compound; space group; system; theory; remark; result; lab value
In5RuLa; #123; -; DFT-r2SCAN; -; "mean La Bader volume 23.1 Å³; mean Ru Bader volume 22.1 Å³; mean In Bader volume 24.9 Å³"; -
Sr2Ba2P2O; #139; -; DFT-r2SCAN; -; electron effective mass m* 0.27 m0; -
Mo2CrSe4S2; #7; at 300 kelvin; r2SCAN+rVV10; -; "phonon frequency below which 50% of the heat is carried for a grain size of 100 nm 93 cm^-1; phonon frequency below which 90% of the heat is carried for a grain size of 100 nm 151 cm^-1"; -
AlCuNi6; #123; -; DFT-r2SCAN; metallic, and in good metals electrons carry most of the heat; "ratio of bulk to shear moduli (K/G) 2.27; speed of sound (longitudinal) 6.16 km/s; v_t 3.24 km/s; average acoustic velocity 3.63 km/s; characteristic Debye temperature Θ 488 K; minimum lattice thermal conductivity 1.4 W/m·K"; -
Mg3Ca(10-11) surface; #194; 15.7 Å thick film; HISS; -; density of electronic states g(E) within roughly 0.2 eV on either side of the Fermi level 0.510 states/eV per atom; -
ScBiS2; #156; -; r2SCAN+rVV10; -; "real part of the relative permittivity at 633 nm 7.6; optical dielectric constant (imaginary part, 633 nm) 6.7"; -
cubic AlAs (110) on an α-Ge3N4 (10-10) substrate; -; -; r2SCAN+rVV10 with HSE06 band edges; -; "valence band step from Ge3N4 to AlAs 1.15 eV; conduction band step from Ge3N4 to AlAs -0.69 eV"; -
Ru5CrV4; #123; -; DFT-r2SCAN; -; "closest V–Ru contact distance 2.47 Å; closest Cr–Ru contact distance 2.73 Å"; -
BiZrTh; #139; -; DFT-PBEsol; -; bulk modulus B_0 95 GPa; -
cadmium(II) selenide; #186; O_Se center, growth environment in which the defect forms most readily, lattice site 2b (1/3, 2/3, 0.44); r2SCAN+rVV10 with HSE06 band edges; -; "formation energy E_f of the defect with charge 0 for a Fermi level at the top of the valence band 0.68 eV; formation energy E_f of the defect with charge -1 for a Fermi level at the top of the valence band 3.04 eV"; -
IrURbO6; #74; -; DFT-r2SCAN; -; "mean Rb Bader volume 30.6 Å³; mean U Bader volume 14.3 Å³; mean Ir Bader volume 11.1 Å³; mean O Bader volume 15.3 Å³"; -
In8Ag3Sr3; #71; -; DFT-r2SCAN; -; "rigidity modulus 30.4 GPa; E 75.5 GPa; Poisson coefficient 0.24; ρ 6.91 g/cc; inverse volume compressibility 48.6 GPa; universal anisotropic index 0.34"; -
Pb2Se5; P1; -; r2SCAN+rVV10; -; "elastic constant C11 58.5 GPa; elastic constant C12 17.6 GPa; elastic constant C13 7.3 GPa; elastic constant C22 61.1 GPa; elastic constant C23 20.1 GPa; elastic constant C33 65.5 GPa"; -
Bi6RhBa2; #164; -; r2SCAN+rVV10; -; "reflectivity for light of wavelength 450 nm 55 %; reflectivity for light of wavelength 550 nm 61 %; reflectivity for light of wavelength 633 nm 64 %; reflectivity for light of wavelength 650 nm 64 %"; -
BiNiO5As; #2; -; Boltzmann equation in r2SCAN+U; without scattering by spins; "κ_L,max/κ_L,min (r2SCAN+U, 300 K) 1.39; lattice thermal conductivity κ_l along the lowest-conductivity direction, calculated with r²SCAN+U at 300 K 4.05 W/m·K; orientation-averaged phonon thermal conductivity at T = 300 K from r²SCAN+U Boltzmann transport calculations 4.90 W/m·K"; -
ordered AlP0.75As0.25; #115; +2% (001) biaxial strain; DFT-HSE06; -; min. optical phonon freq. at Γ (imag. as negative) 105.1 cm^-1; -
KAg3Se2; C2/m; -; DFT-r2SCAN; -; average volume per atom 24.2 Å^3/atom; volume = 23.98 Å³/atom (diffraction)
InAsS4; #82; -; r2SCAN+rVV10 and r2SCAN; -; "Fröhlich α (electrons) 1.53; E_b (electron polaron) 41 meV; effective mass of the electron polaron 1.1 m0; Fröhlich electron-phonon coupling parameter for holes 1.65; hole polaron stabilization energy 44 meV; m_pol (holes) 1.3 m0"; -
SrB2SiS6; P1; -; DFT-PBEsol; -; average volume per atom 18.0 Å^3/atom; -
ZnLa3Ge; #2; -; DFT-r2SCAN; -; "average partial charge on lanthanum by Bader partitioning 0.99 e; average partial charge on zinc by Bader partitioning -1.14 e; average partial charge on germanium by Bader partitioning -1.83 e"; -
YDy3Li4S8; #166; -; DFT-r2SCAN; -; "energy above hull (E_hull) 0.0 meV atom⁻¹; ρ 4.38 g/cc"; -
Nb4SnBa6O18; #166; -; DFT-r2SCAN; -; "in-plane (ab) hole effective mass 3.4 m0; hole eff. mass (c direction) 22 m0"; -
ZnPbSe2; #122; -; PET-OMAD-S (machine-learned potential); -; "C11 97.52 GPa; C12 55.29 GPa; C13 34.74 GPa; C33 22.19 GPa; C44 10.34 GPa"; -
Zr12Tl3Sn; Im-3m; (211) surface; DFT-r2SCAN; -; surface energy σ 1.72 J/m²; -